Calculated properties

When Mg2Sn4Se5Te [P3m1, No. 156] is calculated with PET-OMAD-S (machine-learned potential), the arithmetic mean of the Voigt and Reuss shear moduli is 26.12 GPa, the Hill Young's modulus E_H is 66.96 GPa, the C11 is 79.88 GPa, the C12 is 29.51 GPa, the C13 is 40.95 GPa and the C33 is 78.64 GPa.
We ran DFT (r2SCAN) on LiSb3O4Br2 [Amm2, No. 38] (at the lattice parameters of LiSb3O4Cl2) and found that its arithmetic mean of the Voigt and Reuss shear moduli is 35.46 GPa, its Hill Young's modulus E_H is 91.86 GPa, its ν_VRH is 0.295, its aggregate compressional wave velocity V_P is 4.516 km s⁻¹ and its polycrystalline transverse sound velocity is 2.434 km s⁻¹.
We ran SevenNet-0 (machine-learned potential) on CrRu3Al2 [Cmmm, No. 65] and found that its arithmetic mean of the Voigt and Reuss shear moduli is 53.77 GPa, its Hill Young's modulus E_H is 148.5 GPa, its ν_VRH is 0.381, its aggregate compressional wave velocity V_P is 5.736 km s⁻¹, its polycrystalline transverse sound velocity is 2.516 km s⁻¹ and its Debye temperature Θ_D from the average sound velocity is 356.7 K.
We ran PET-OMAD-S (machine-learned potential) on BeAg2PbS4 [I-4, No. 82] and found that its arithmetic mean of the Voigt and Reuss shear moduli is 17.09 GPa, its Hill Young's modulus E_H is 46.96 GPa, its C11 is 81.43 GPa, its C12 is 57.52 GPa, its C13 is 54.73 GPa and its C33 is 67.83 GPa.
When WNi7 [I4/mmm, No. 139] is calculated with MACE-MPA-0 (machine-learned potential), the arithmetic mean of the Voigt and Reuss shear moduli is 94.81 GPa, the Hill Young's modulus E_H is 247.0 GPa, the C11 is 298.5 GPa, the C12 is 172.7 GPa, the C13 is 165.2 GPa and the C33 is 278.4 GPa.
When Cd2Hg2SSe3 [P3m1, No. 156] is calculated with DFT (r2SCAN), the arithmetic mean of the Voigt and Reuss shear moduli is 14.26 GPa, the Hill Young's modulus E_H is 39.24 GPa, the C11 is 72.72 GPa, the C12 is 45.54 GPa and the C13 is 38.49 GPa.
When Y4Cu3AgSe8 [P3m1, No. 156] is calculated with MACE-MPA-0 (machine-learned potential), the arithmetic mean of the Voigt and Reuss shear moduli is 23.09 GPa, the Hill Young's modulus E_H is 61.32 GPa, the C11 is 98.14 GPa, the C12 is 42.42 GPa, the C13 is 36.12 GPa and the C33 is 109.1 GPa.
We ran BLYP on Cs2AsBr5 [I4mm, No. 107] and found that its arithmetic mean of the Voigt and Reuss shear moduli is 3.01 GPa, its Hill Young's modulus E_H is 7.68 GPa, its C11 is 10.02 GPa, its C12 is 3.33 GPa, its C13 is 3.80 GPa and its C33 is 9.80 GPa.
We ran PET-OMat-S (machine-learned potential) on InGa3SbAs3 [Pm, No. 6] and found that its arithmetic mean of the Voigt and Reuss shear moduli is 28.49 GPa, its Hill Young's modulus E_H is 71.65 GPa, its ν_VRH is 0.257, its empirically estimated Vickers hardness is 4.303 GPa, its aggregate compressional wave velocity V_P is 4.101 km s⁻¹ and its polycrystalline transverse sound velocity is 2.345 km s⁻¹.
We ran MACE-MPA-0 (machine-learned potential) on CuAgSc2S4 [I-4, No. 82] (m/n superlattice, m = 1, n = 1) and found that its arithmetic mean of the Voigt and Reuss shear moduli is 10.22 GPa, its Hill Young's modulus E_H is 28.97 GPa, its highest zone-center phonon frequency of the computed cell is 324.2 cm⁻¹, its ν_VRH is 0.418, its aggregate compressional wave velocity V_P is 4.538 km s⁻¹ and its polycrystalline transverse sound velocity is 1.703 km s⁻¹.
Experimentally, TiV (alloy, Im-3m) has a Debye temperature of 262 K (calorimetric, low-temperature specific heat). When TiV [Imma, No. 74] is calculated with PET-OMat-S (machine-learned potential), the arithmetic mean of the Voigt and Reuss shear moduli is 32.12 GPa, the Hill Young's modulus E_H is 88.97 GPa, the ν_VRH is 0.385, the aggregate compressional wave velocity V_P is 5.666 km s⁻¹, the polycrystalline transverse sound velocity is 2.451 km s⁻¹ and the Debye temperature Θ_D from the average sound velocity is 331.8 K.
When CsRbCdBe2O4 [Cm, No. 8] is calculated with MACE-MPA-0+D3(BJ) (machine-learned potential), the arithmetic mean of the Voigt and Reuss shear moduli is 22.97 GPa, the Hill Young's modulus E_H is 60.80 GPa, the ν_VRH is 0.324, the aggregate compressional wave velocity V_P is 4.069 km s⁻¹, the polycrystalline transverse sound velocity is 2.077 km s⁻¹ and the Debye temperature Θ_D from the average sound velocity is 285.4 K.